DFT results

Task: estimate the DFT-r2SCAN result for TaVW [I4mm].
Answer: G 46 GPa and E 130 GPa

Task: estimate the DFT-r2SCAN result for BiSiF₇ [P2₁, #4] (T = 300 K).
Answer: wavenumber below which vibrational modes carry 50% of the heat current 49 cm^-1 and wavenumber below which vibrational modes carry 90% of the heat current 503 cm^-1

Task: estimate the r2SCAN+rVV10 result for Ta3NbMoS10 [R3m].
Answer: logarithmic volume derivative of the magnetic moment 0.60 and bulk modulus 38.6 GPa

Task: estimate the DFT-r2SCAN result for ε1-Cu3Ge [Pmmn] (-1.5% biaxial strain in the (001) plane).
Answer: distance from germanium to the furthest atom in its first coordination sphere 2.691 Å and out-of-plane strain normal to (001) 1.850 %

Q: What does DFT-r2SCAN give for VZn₂BiO₆ [P-1, #2]?
A: The hole Fröhlich coupling constant α is 4.88, the Fröhlich polaron binding energy for holes is 262.0 meV, the mean longitudinal optical phonon energy ħω_LO is 50 meV, the ε_∞ (polaron model input) is 4.61 and the static dielectric constant ε_0 in the Fröhlich polaron model is 14.9.

Task: estimate the r2SCAN+rVV10 result for WNbCr₂N₄ [P3m1, #156] (-0.8% biaxial strain parallel to (0001)).
Answer: N(E) within ~0.2 eV of E_F 0.377 states/eV per atom

Task: estimate the DFT-r2SCAN result for TiSc₂B₆ [P6/mmm, #191].
Answer: average volume per atom 9.5 Å3/atom

Task: estimate the DFT-HSE06 result for PdSrLiF₆ [C2, #5].
Answer: max abs(m) in Pd atomic spheres 0.62 μB

Q: What does r2SCAN+rVV10 give for a-Ge₀.₀₉Sb₀.₁₆Se₀.₇₅ (remark: a learned potential made the glass; this method failed its lab check; its conductivities tend to be low)?
A: The k_AF (T = 600 K) is 0.137 W m⁻¹ K⁻¹.

Q: What does r2SCAN with HSE06 band edges give for the boron vacancy in Ba₃Si₂B₆O₁₆ [P-1, #2] (Wyckoff position 2i (0.48, 0.09, 0.25)) (remark: further charges may be stable)?
A: The unpaired electron count at charge +1 is 0.00, the unpaired electron count at charge 0 is 1, the unpaired electron count at charge -2 is 1 and the unpaired electron count at charge -3 is 0.00.

Task: estimate the r2SCAN+rVV10 with HSE06 band edges result for rhombohedral RbLuO₂(0001) covered by trigonal CaMg₂N₂(0001).
Answer: valence-band offset (CaMg₂N₂ minus RbLuO₂) -0.57 eV and conduction-band offset (CaMg₂N₂ minus RbLuO₂) -2.43 eV

Q: What does r2SCAN+rVV10 give for PuK₂SbS₄ [P2/m, #10]?
A: The absolute value of the spin moment μ_S at the Pu site (SOC included) is 4.54 μB.

Q: What does DFT (LDA) give for ZrHf₄S₁₀ [C2/m, #12]?
A: The hole conductivity effective mass (directional harmonic mean) is 0.740 mₑ.

Task: estimate the DFT-r2SCAN result for Be₂CuNi [Fm-3m, #225].
Answer: G 83 GPa and E 215 GPa

Task: estimate the DFT-r2SCAN result for a random alloy of Hf0.5Mg0.5Rh [Pm-3m].
Answer: mixing enthalpy -200.3 meV atom⁻¹, mixing enthalpy interaction parameter -1.602 eV per shared site, volumetric mass density 10.61 g/cm3 and volume expansion relative to Vegard's rule 0.2 %

Q: What does r2SCAN+rVV10 give for CaPb2I6 [R-3m]?
A: The n(Pb 6s) per atom summed over filled states is 2.0, the band center ε_6s − E_VBM of occupied Pb states is -6.84 eV, the n(Pb 6p) per atom summed over filled states is 1.6, the n(I 5p) per atom summed over filled states is 5.4 and the band center ε_5p − E_VBM of occupied I states is -1.57 eV.

Task: estimate the DFT-r2SCAN result for Ru₂ErGe₂ [I4/mmm, #139] (remark: metallic, and in good metals electrons carry most of the heat).
Answer: B/G 2.37, compressional wave velocity 4.92 km s⁻¹, v_t 2.56 km s⁻¹, Debye velocity 2.86 km s⁻¹, T_D 329 K and κ_min 0.83 W m⁻¹ K⁻¹

Task: estimate the DFT-r2SCAN result for TiHfSbAs [P-3m1, #164].
Answer: density of states at the Fermi energy including spin-orbit interaction 0.32 per eV per atom

Task: estimate the DFT-HSE06 result for a neutral S vacancy (site 2 of 2) in CsAcS2 [R3m] (28-atom cell).
Answer: theoretical width of the largest electronic gap close to E_F 2.970 eV, theoretical HOMO-LUMO gap 0.669 eV, cell spin magnetic moment 0.000 μB and maximum spin magnetic moment on a single atom 0.005 μB

Q: What does r2SCAN+rVV10 shifted to the HSE06 gap give for NpGe₂F₈ [C2/m, #12]?
A: The n(0) is 1.72, the high-frequency dielectric constant ε_∞ is 2.94, the index of refraction at 589 nm is 1.75, the optical birefringence (λ → ∞) is 0.029, the birefringence (λ = 589 nm) is 0.030 and the Abbe number is 28.

Task: estimate the DFT (LDA) result for Ni₂InSi₂ [I4/mmm, #139] (lattice parameters set to MgNi₂Si₂ values).
Answer: N(E) within ~0.2 eV of E_F 0.504 states/eV per atom

Task: estimate the PET-OMat-S (machine-learned potential) result for Sc2CH2 [P-3m1] (+1% biaxial strain in the (0001) plane).
Answer: frequency of the lowest Γ-point optical mode (negative values denote imaginary frequencies) 197.3 cm^-1

Task: estimate the r2SCAN+rVV10 result for B2 thallium(I) bromide.
Answer: average volume per atom 30.7 Å3/atom
When it is measured, the volume is 31.52 Å³/atom (diffraction).

Q: What does DFT-HSE06 give for CeNaTeSe [R3m, #160]?
A: The theoretical direct gap E_g^dir is 2.40 eV.

Task: estimate the r2SCAN+rVV10 with HSE06 band edges result for Nb on Hf's site in Hf3ZrS8 [R-3m].
Answer: (+1/0) level relative to the valence band maximum 1.07 eV and (+1/0) level's depth below the conduction band minimum 0.63 eV

Task: estimate the DFT-r2SCAN result for Sn₂In₃Ag [Cmmm, #65].
Answer: ρλ figure of merit along the worst transport axis 16.4 ×10⁻¹⁶ Ω m²

Q: What does r2SCAN+U give for SnCrSr₂O₆ [C2/m, #12]?
A: The hole effective mass at 9° from the normal to the bc plane is 2.5 mₑ, the hole mass along the b-axis is 2.5 mₑ and the effective mass of holes at 9° to the c-axis is 4.3 mₑ.

Q: What does DFT (LDA) give for cinnabar-type mercuric selenide (-1.5% biaxial strain parallel to (11-20))?
A: The theoretical direct band gap is 0.504 eV.
When unstrained HgSe (F-43m) is measured, the band gap is 0.0 eV (zero-gap material).

Task: estimate the DFT-r2SCAN result for AuAgSe [C2/m, #12].
Answer: volumetric mass density 9.52 g/cm3, energy relative to competing phases 8 meV atom⁻¹ and cohesive energy per atom 3.06 eV per atom

Q: What does DFT-HSE06 give for PtTeSe [P3m1, #156]?
A: The average volume per atom is 23.4 Å3/atom.

Q: What does DFT-r2SCAN give for GaAlIn₂As₂Sb₂ [Pm, #6] (biaxially strained by +3% in the (001) plane, cell otherwise fixed)?
A: The mean distance to the closest neighbouring atom is 2.624 Å, the distance from indium to the closest atom in its first coordination shell is 2.707 Å and the distance from indium to the furthest atom in its first coordination sphere is 2.845 Å.

Task: estimate the r2SCAN+rVV10 result for Ga₂Ag₂Te₃Se [C2, #5].
Answer: ΔE_f -0.35 eV per atom